Calculations on CaRh2Bi2 in P21/m with r²SCAN yield a formation energy of -0.4 eV per atom.
Calculations on MgRhIrGe in F-43m with r²SCAN yield a formation energy of -0.5 eV per atom.
Calculations on CaTa2O6 (calcium metatantalate) in P-31m with HSE06 yield a formation energy of -3.1 eV per atom.
With r²SCAN, we obtain for CsRbK2ZnAs2 in R3m a formation energy of -0.6 eV per atom.
Calculations on Ta3Nb3Ga2N2 in Cm with r²SCAN yield a formation energy of -0.8 eV per atom.
With r²SCAN, we obtain for Pd2Pt3Ga2 in C2/m a formation energy of -0.5 eV per atom.
With r²SCAN, we obtain for Rb2Ir2PtGe3 in Pmmn a formation energy of -0.3 eV per atom.
With r²SCAN, we obtain for YInS2 in R-3m a formation energy of -1.6 eV per atom.
With r2SCAN+rVV10, we obtain for MnCrS4 in P2/m a formation energy of -0.8 eV per atom.
With LDA, we obtain for Sr2ZrTiO6 in C2/m (remark: doubtful: it includes the strain energy of another functional's geometry) a formation energy of -3.6 eV per atom.
With r²SCAN, we obtain for La8CoRhAu2 in P2/m a formation energy of -0.4 eV per atom.
With HSE06, we obtain for TiMo2Si3C6 in P3m1 (remark: doubtful: it includes the strain energy of another functional's geometry) a formation energy of 0.0 eV per atom.
Calculations on Nb3Mo in Fm-3m with r²SCAN yield a formation energy of -0.1 eV per atom.
Calculations on BeCd2S2Se in Imm2 with r²SCAN yield a formation energy of -0.8 eV per atom.
With r2SCAN+rVV10, we obtain for Cs4CuAuP2 in C2/m a formation energy of -0.5 eV per atom.
With HSE06, we obtain for K3Ta2AsS11 in Cc a formation energy of -0.9 eV per atom.
With r²SCAN, we obtain for TaRuRhCu in F-43m a formation energy of -0.3 eV per atom.
Calculations on HfV3Ru4 in P4/mmm with HSE06 (remark: doubtful) yield a formation energy of -0.5 eV per atom.
Calculations on HfTa8Nb2 in C2/m with r²SCAN yield a formation energy of 0.0 eV per atom.
With RPBE, we obtain for eta-AuSn4 in Ccce a formation energy of 0.0 eV per atom. Experiment gives AuSn4 (Aea2) a formation enthalpy of -0.08188 eV/atom (solution calorimetry).
With HSE06, we obtain for AgCuIn2S4 in I-4 a formation energy of -0.6 eV per atom.
Calculations on AlGe4 in Cmmm with r²SCAN yield a formation energy of 0.0 eV per atom.
Calculations on C11H14BrNO2 in P-1 with r2SCAN+rVV10 yield a formation energy of -0.2 eV per atom.
With r²SCAN, we obtain for SrSnF6 in R-3 a formation energy of -3.3 eV per atom.
Calculations on Ir2In9 in P21/c with r²SCAN yield a formation energy of -0.2 eV per atom.
With vdW-DF-C09, we obtain for Zr2Ti2PbSb in I4mm (remark: doubtful: it includes the strain energy of another functional's geometry) a formation energy of -0.4 eV per atom.
With r²SCAN, we obtain for Gd2Pt4ZnSi3 in P-4m2 a formation energy of -1.1 eV per atom.
With HSE06, we obtain for NbW4Cr5 in P4/mmm (remark: doubtful: the cells may be in different spin or electronic states, so their differences needn't come from the stated change) a formation energy of 0.5 eV per atom.
With r2SCAN+rVV10, we obtain for rock-salt praseodymium phosphide a formation energy of -1.8 eV per atom.
With SCAN, we obtain for LiScNiSi in F-43m a formation energy of -0.7 eV per atom.
With r2SCAN+rVV10, we obtain for Li4Sr3Mg2Sb2S4 in P-3m1 a formation energy of -1.5 eV per atom.
Calculations on In2B5N6P in R3m with rev-vdW-DF2 (remark: doubtful: it includes the strain energy of another functional's geometry) yield a formation energy of -0.2 eV per atom.